DFT results

Ag2ZnSiSe4 (space group I-4), Zn on Si's site | HSE06 | (−/0) acceptor level above the valence band: 0.40 eV | (−/0) acceptor level below the conduction band: 1.57 eV | (2−/−) double acceptor level above the valence band: 0.91 eV | (2−/−) double acceptor level below the conduction band: 1.06 eV
GaNiPdBa (space group #160) | r2SCAN+rVV10 | volume per atom: 22.0 Å^3/atom
Ga3Ni2Sr3 (space group #63) | r²SCAN | electric field gradient V_zz at Ni: -1.31 ×10²¹ V/m² | electric field gradient asymmetry η at the nickel nucleus: 0.37 | abs(C_Q) for Ni: 5.15 MHz | Ni NQR frequency ν_NQR (highest line): 2.63 MHz
InSe (space group #139) | r2SCAN + SOC (remark: The undoped crystal's own electrons and holes change the coefficient by 10 μV/K or more up to 10²⁰ per cm³ at 300 K, up to 10²⁰ at 600 K and up to 10²⁰ at 900 K, and the second set's often at heavier doping and lower temperature too. Those values, of which some even have their sign reversed, hang on the overlap, and on giving electrons and holes the same relaxation time. r2SCAN can close a real gap. HSE06 gives these bands a gap of 0.13 eV) | thermoelectric power of the undoped crystal at 300 K with density-of-states scattering: -21 μV K⁻¹ | thermoelectric power of the undoped crystal at 600 K with density-of-states scattering: -45 μV K⁻¹ | thermoelectric power of the undoped crystal at 900 K with density-of-states scattering: -62 μV K⁻¹
Pt2TaTi (space group #123) | r²SCAN | reflectance at 450 nm: 49 % | reflectance at 550 nm: 57 % | reflectance at 633 nm: 63 % | reflectance at 650 nm: 63 %
Sr2Ag5Ga3 (space group P-4m2) | HSE06 | electronic DOS in a window of about ±0.4 eV centered on the Fermi energy: 0.277 states/eV per atom
GaPt4La2Sb3 (space group #115) | r²SCAN | ε″ (interband, 0.5 eV): 45 | ε″ (interband, 0.75 eV): 26 | ε″ (interband, 1 eV): 19 | ε″ (interband, 1.25 eV): 14 | ε″ (interband, 1.5 eV): 13 | ε″ (interband, 2 eV): 16
RuMgCa4 (space group #15), recoil-free γ-ray resonance absorption by ruthenium-99 | r²SCAN | isomer shift at Ru nuclei with respect to a metallic Ru absorber: -0.02 mm/s | Ru quadrupole coupling constant: -0.48 mm/s | electric field gradient V_zz at Ru: -6.20 ×10²¹ V/m² | electric field gradient asymmetry η at the ruthenium nucleus: 0.44
Mo2Fe2IrPt2 (space group I4/mmm) | r²SCAN | crystallographic density D_x: 14.68 g/cm³ | decomposition energy (negative if stable): 45 meV per atom | cohesive energy of the solid: 5.84 eV atom⁻¹ | D(E_F): 0.62 per eV per atom
ringwoodite (Mg2SiO4) | r²SCAN | compression modulus: 192 GPa [expt.: bulk modulus = 185 GPa (ringwoodite (γ, spinel), 298 K)]
huntite-type ErAl3B4O12, temp. 300 K | r²SCAN | cutoff frequency for 50% of the phonon heat transport in 100 nm grains: 142 cm⁻¹ | cutoff frequency for 90% of the phonon heat transport in 100 nm grains: 334 cm⁻¹
Sn2TiSe6 (space group #12) | r2SCAN+rVV10 | lowest zone-center optical phonon frequency (negative if imaginary): -109.7 cm⁻¹
zinc-blende GaN (space group F-43m) | r²SCAN | largest longitudinal piezoelectric stress constant: 0.41 C m⁻² | piezoelectric coefficient d_33 maximized over crystal orientation: 1.3 pC/N | highest shear-mode piezoelectric charge coefficient: 2.2 pC/N | hydrostatic piezoelectric strain coefficient (magnitude): 0.0 pC/N | effective g_33 along the optimum direction: 14.4 mV m/N | maximum piezoelectric coupling k² for the thickness mode: 0.5 %
NaBaBi (space group P-62m), holes | r2SCAN + SOC (remark: The undoped crystal's own electrons and holes change the coefficient by 10 μV/K or more up to 10¹⁸ per cm³ at 600 K and up to 10¹⁹ at 900 K, and the second set's often at heavier doping and lower temperature too. Those values, of which some even have their sign reversed, hang on the gap, and on giving electrons and holes the same relaxation time. r2SCAN usually makes a gap too narrow. HSE06 gives these bands a gap of 0.47 eV) | peak thermoelectric power factor per relaxation time at 300 K for a thermopower magnitude of 100 μV/K or more: 2.8 ×10¹⁰ W/(m K² s)
PbSb2O6 (space group P-31m) | r2SCAN shifted to the HSE06 gap | refractive index n (λ → ∞): 1.99 | high-frequency dielectric constant ε_∞: 3.95 | refractive index n (λ = 589 nm): 2.04 | static electronic birefringence: 0.005 | optical anisotropy Δn (589 nm): 0.003 | Abbe no.: 26 [expt.: refractive index = 1.92 (at 589 nm, along c, immersion in Cargille liquids)]
InAg2SbSe4 (space group #67) | OFR2 (remark: doubtful: it includes the strain energy of another functional's geometry) | formation energy per atom: -0.29 eV atom⁻¹